According to r²SCAN, Ti2Pd3 on c-BN(110) has an interface energy of 2.80 J/m².
According to r2SCAN+rVV10, SrY2O4(001) on t-HfO2(100) has a work of separation of 2.21 J/m², a shortest distance across of 2.07 Å and an interface dipole of 0.10 eV.
According to PBEsol+DMFT at 600 K, paramagnetic, La3Mn2N6 in #139 (double counting: following, bands: pbesol, kelvin: 600) has a paramagnet's gap by DMFT of 0.0 eV, a paramagnet's largest lasting local moment along one axis by DMFT of 2.16 μB and a largest instantaneous local moment along one axis by DMFT of 2.68 μB.
At the LDA level, B1 GaP shows a volume of 16.3 Å³/atom. Experimentally, GaP (F-43m) has a volume of 20.24 Å³/atom (diffraction).